## rhombohedral Al1 Mn3 O8 Tl1 [R-3m]
r²SCAN+rVV10 results
remark: the magnetic order is undecided
maximum local moment m_max: 2.54 μ_B
μ_0M_s: 0.57 T
ferromagnetic stabilization energy relative to the lowest competing magnetic order: -0.6 meV per magnetic atom

## monoclinic Cl4 Na1 Nb1 O1 [C2]
r²SCAN+rVV10 results
calculated smallest valence-to-conduction band separation at the same k-point: 2.86 eV

## tetragonal K1 Li2 Nb1 S4 [I-42m]
evGW0 results
calculated energy gap: 4.07 eV

## monoclinic Cr5 Na3 O8 [P2/m]
r²SCAN+U results
ρ_calc: 4.62 g/cm³
E_compound − E_competing phases: 110 meV atom⁻¹

## (H3O)Na2(HF)(HF2)2F [C2/m], orbitals: F H Na O
r²SCAN+rVV10 results
calculated difference between the minimum direct gap and the fundamental band gap of the freestanding monolayer: 0.07 eV
depth of the highest occupied state below the vacuum level in an isolated layer: 9.77 eV
ΔE_vac across an isolated layer: 0.00 eV
calculated Eg(monolayer) − Eg(bulk): 0.16 eV
areal magnetization of an isolated monolayer: 0 μB per nm²

## hcp Hf
r2SCAN results
atomic volume: 22.3 A^3/atom
measured: volume 22.35 Å³/atom (diffraction)

## Fr3SnBr5 [P63/mcm]
r²SCAN+rVV10 results
calculated energy gap: 2.67 eV

## AgHgVO4 [C2]
r2SCAN results
ΔEf: -1.42 eV per atom

## tetragonal perovskite KCrF₃
r²SCAN+U+rVV10 results
ρ_calc: 3.41 g/cm³
E_compound − E_competing phases: 48 meV atom⁻¹

## orthorhombic Nb2 Ni1 Os5 [Pmmn]
r2SCAN results
ρ_calc: 17.09 g/cm³
E_coh per atom: 7.33 eV per atom
density of states at the Fermi level: 0.862 per eV per atom

## triclinic As1 Br5 F3 Sb1 [P1]
r²SCAN+rVV10 results
net spin moment: 0.00 Bohr magnetons per atom

## tetragonal Ni4 W1 [I4/m]
r2SCAN results
current spin polarization P (majority minus minority): 0.0 %
minimum plasma energy ħω_p over all directions: 2.86 eV
plasma frequency maximized over polarization directions: 3.93 eV
ρλ product: 12.3 10⁻¹⁶ Ω m²
ρ0λ along the optimal transport axis: 8.8 10⁻¹⁶ Ω m²
ρλ figure of merit along the least favorable axis: 15.3 10⁻¹⁶ Ω m²